DFT results

When FrLiF2 (C2/c) is calculated with r2SCAN shifted to the HSE06 gap, the refractive index in the long-wavelength limit is 1.54, the high-frequency relative permittivity is 2.37, the refractive index n (λ = 589 nm) is 1.55, the optical anisotropy Δn in the long-wavelength limit is 0.012, the refractive-index anisotropy at 589 nm is 0.012 and the Vd is 78.
When TmRuSi (Pnma) is calculated with r2SCAN meta-GGA, the mean atoms-in-molecules (AIM) basin volume for Tm is 14.6 Å^3, the mean atoms-in-molecules (AIM) basin volume for Ru is 20.8 Å^3 and the mean atoms-in-molecules (AIM) basin volume for Si is 16.3 Å^3.
When InAsSe (Pnma) is calculated with HSE06+SOC, the intrinsic thermopower at 600 K is -590 μV K⁻¹ and the intrinsic thermopower at 900 K is -428 μV K⁻¹.
We ran r2SCAN meta-GGA on ZrTi2O (Cmmm) and found that its ħω_p (intraband, unscreened) is 3.64 eV, its lowest principal unscreened plasma frequency is 3.29 eV, its first (lowest) plasmon energy is 8.37 eV, its −Re(ε)/Im(ε) at a wavelength of 633 nm is 0.01, its total solar absorptance of an opaque surface is 43 % and its T_vis of a 10 nm film is 19 %.
We ran LAK on L12 TiPd3 (Pm-3m) (remark: doubtful: the average over energy may be far from the value at the Fermi level itself, and can even change the other way) and found that its N(E) within ~0.2 eV of EF is 0.618 states/eV per atom and its average electron speed at the Fermi level is 2.114 10⁵ m/s.
We ran r2SCAN+D4 on a nitrogen-on-oxygen substitution in AuBiOS (Cmme) (25% N substitution) and found that its N(E) within ~0.4 eV of EF is 0.209 states/eV per atom.
When Ca4PNSe (Cmcm) is calculated with r2SCAN+SOC, the undoped electrical conductivity over relaxation time along the a axis at 600 K is 7.6e-05 ×10¹⁸ per Ω m s, the undoped electrical conductivity over relaxation time along the a axis at 900 K is 0.0059 ×10¹⁸ per Ω m s, the intrinsic b-axis conductivity per unit relaxation time (σb/τ) at T = 600 K is 2.6e-05 ×10¹⁸ per Ω m s, the intrinsic b-axis conductivity per unit relaxation time (σb/τ) at T = 900 K is 0.0019 ×10¹⁸ per Ω m s, the σc/τ (undoped, 600 K) is 7.7e-05 ×10¹⁸ per Ω m s and the σc/τ (undoped, 900 K) is 0.0059 ×10¹⁸ per Ω m s.
We ran HSE06 hybrid DFT on Zn2CdHgS3Se (Amm2) (+2.25% biaxial strain in the (100) plane) and found that its lowest optical phonon frequency at Γ (imaginary shown as negative) is 33.35 cm⁻¹.
When HfRu2Se6 (C2/m) is calculated with r2SCAN+rVV10, the calculated minimum direct band gap is 0.54 eV.
We ran HSE06 hybrid DFT on the chalcopyrite ZnSnSb2 (110) surface (outermost layer Sb, subsurface ZnSn, from the bulk band edges) and found that its surface electron affinity χ is 4.20 eV.
When CaY5Mg4 (P4/mmm) is calculated with r2SCAN meta-GGA, the K0 is 39 GPa.
We ran HSE06 hybrid DFT on interstitial Fe in amorphous SiO2 (remark: this method failed its lab check; a learned potential made the glass; HSE06 spreads holes too much in silica) and found that its std. dev. of the +2/+1 charge transition level (above VBM, over sites) is 0.19 eV and its std. dev. of the +1/0 charge transition level (above VBM, over sites) is 0.57 eV.
We ran r2SCAN meta-GGA on HfZr2In3 (Cmmm) and found that its imaginary part of the interband dielectric function at 3 eV is 16 and its imaginary part of the interband dielectric function at 5 eV is 12.
When AlTiN2 (P4/mmm) is calculated with r2SCAN meta-GGA, the K0 is 279 GPa.
We ran r2SCAN meta-GGA on EuNiGe (P2_1/c) and found that its μ0M is 1.33 T and its spin polarization at the Fermi level is 59 %.
When KCuTcCl6 (P-31c) is calculated with r2SCAN+rVV10, the calculated minimum direct band gap is 0.34 eV.
When an isolated sheet of PbFI (uniaxial ΔL/L0 = +2% along the in-plane direction orthogonal to a shortest lattice vector) is calculated with DFT (PBEsol), the lowest optical phonon frequency at Γ (imaginary shown as negative) is 35.95 cm⁻¹.
When SbOCl (Pnma) is calculated with r2SCAN+D4, the mean atomic volume is 22.3 Å³/atom. In the lab, SbOCl (P21/c) shows a volume of 22.66 Å³/atom (diffraction).
When CdI2-type GeI2 (P-3m1) is calculated with r2SCAN+rVV10, the vibrational Helmholtz free energy at 50 K is 13 meV per atom, the vibrational Helmholtz free energy at 100 K is 3 meV per atom, the vibrational Helmholtz free energy at 200 K is -32 meV per atom, the vibrational Helmholtz free energy at 298 K is -79 meV per atom, the vibrational Helmholtz free energy at 600 K is -269 meV per atom and the vibrational Helmholtz free energy at 1000 K is -581 meV per atom.
When P-62m TaN(10-10) on Cm ScAl3N4(010) [wurtzite (11-20)] is calculated with r2SCAN+rVV10 (remark: this method failed a lab check: work of separation), the work of separation is 3.23 J/m^2.
We ran diffusion Monte Carlo on cohesion (with LDA's fixed nodes) on CsBO2 (R-3c) and found that its DMC atomization energy per atom is 5.53 eV atom⁻¹.
We ran r2SCAN meta-GGA on ZrTi3Sb2 (Pmc2_1) and found that its antiferromagnetic ordering temperature is 357 K, its MFA critical temperature Tc is 442 K, its bandwidth of spin-wave excitations is 320 meV and its maximum magnon propagation speed is 86 km/s.
We ran r2SCAN meta-GGA on a neutral vacant rhodium site (6-fold site) in Rh5GaS8 (I-4m2) (28-atom supercell, referenced to the pure elements) and found that its formation energy is 1.53 eV.
We ran DD-RSH-CAM on Li5NBr2 (Immm) (+1.5% (001) biaxial strain) and found that its calculated lowest direct bandgap is 4.447 eV.
We ran r2SCAN+rVV10 on C6H5N2Cl (P-1) and found that its me* at 13° from a is 8.6 m₀, its me* at 13° from the (010) plane normal is 16 m₀ and its conduction-band effective mass at 20° from the normal to the (001) plane is 34 m₀.
When AgBiTe2 (R-3m) is calculated with r2SCAN+rVV10, the 4d-projected local density of states at the Fermi level per eV per silver atom is 0.012, the 6s-projected local density of states at the Fermi level per eV per bismuth atom is 0.008, the 6p-projected local density of states at the Fermi level per eV per bismuth atom is 0.023, the 5s-projected local density of states at the Fermi level per eV per tellurium atom is 0.001 and the 5p-projected local density of states at the Fermi level per eV per tellurium atom is 0.041.
When BaCa2Cu2In2 (R-3m) is calculated with r2SCAN meta-GGA, the mean atomic volume is 29.4 Å³/atom.
We ran r2SCAN+rVV10 on HfP2O6F2 (P-3m1) and found that its effective hole mass parallel to the ab plane is 1.6 m₀.
We ran r2SCAN meta-GGA on Y4AsPSe2 (P2/m) and found that its width of the energy range where the principal components of Re ε differ in sign is 0.00 eV and its interband ε2 averaged over 800–2500 nm is 3.7.
When the (100) surface of Mn2CoAl3 (P4/mmm) (ending in half a plane of Al over Mn2Co) is calculated with r2SCAN meta-GGA, the surface relaxation Δz of the outer Al atoms (relative to the slab center, outward positive) is -0.06 angstrom.
We ran r2SCAN+rVV10 on the Ba3SiI2 (001) surface (Fddd) (outermost layer half a plane of Ba, subsurface I) and found that its surface energy is 0.56 J/m^2.
We ran r2SCAN+rVV10 with HSE06 band edges on P4/nmm WO3(001) on a Fdd2 TiP2S6(100) substrate and found that its valence-band offset (WO3 minus TiP2S6) is -0.88 eV and its conduction-band offset (WO3 minus TiP2S6) is -1.54 eV.